DFT results

Within HSE06, the (0001) facet of Te (tellurium) [P3121] (4.0 Å thick film) is found to have a calculated energy gap of 0.00 eV. In experiments on bulk Te (P3221), the band gap is 0.33 eV.
quadruple perovskite HoCu3Fe4O12 was studied in r²SCAN+U (remark: 4f levels left out), where its calculated energy gap equals 0.95 eV.
Ga4PAs2Sb [P-42m] was studied in HSE06, where its calculated energy gap equals 0.92 eV.
SnSi3 [P-4m2] (+1.5% uniaxial strain along [100]) was studied in evGW0@r²SCAN, where its calculated energy gap equals 0.79 eV.
MgTi2O5 (magnesium dititanate) [C2/c] was studied in r2SCAN, where its calculated energy gap equals 3.16 eV. Measurements on MgTi2O5 (alloy, Cmcm) find a band gap of 3.4 eV.
Within r2SCAN, CoNiAg2 [P-6m2] is found to have a calculated energy gap of 0.00 eV.
Within r2SCAN, Ba2PbOsO6 [P-1] is found to have a calculated energy gap of 0.00 eV.
Rb2SrBe2H8 [R-3m] was studied in HSE06, where its calculated energy gap equals 5.40 eV.